Q: What does r2SCANh give for CuFeO(PO4) [No. 62]?
A: The mean atomic volume is 11 Å3/atom.
As measured, it has a volume of 10.77 Å³/atom (diffraction).

Task: estimate the PBE result for vacancy-ordered double perovskite Rb2PtBr6.
Answer: mean atomic volume 35 Å3/atom

Q: What does PBE give for NaSrSb [No. 189]?
A: The mean atomic volume is 32 Å3/atom.

Task: estimate the r2SCAN result for BaO [No. 194].
Answer: mean atomic volume 21 Å3/atom

Q: What does PBE+D3(BJ) give for cubic BAs [F-43m] (at 12 GPa)?
A: The mean atomic volume is 13 Å3/atom.
As measured, BAs (F-43m) at ambient pressure has a volume of 13.63 Å³/atom (diffraction).

Task: estimate the PBE result for CdZnSe2 [P-4m2].
Answer: mean atomic volume 26 Å3/atom

Task: estimate the PET-OMAD-S (machine-learned potential) result for Au2CuIn [No. 156].
Answer: mean atomic volume 17 Å3/atom

Task: estimate the r2SCAN result for KCuSe [No. 129] (no spin).
Answer: mean atomic volume 23 Å3/atom
As measured, KCuSe (P63/mmc) has a volume of 24.06 Å³/atom (diffraction).